Simulation summary

crystal; space group; method; result; lab value
Co5RhSc6; Cmmm; r2SCAN; "Sc-3d N(EF) per eV per Sc atom 0.21; Co-3d N(EF) per eV per Co atom 0.12; Rh-4d N(EF) per eV per Rh atom 0.12"; -
SeTi; P2_1/m; r2SCAN+rVV10; volume 18.5 Å³ per atom; SeTi (P63/mmc): volume = 17.06 Å³/atom (diffraction)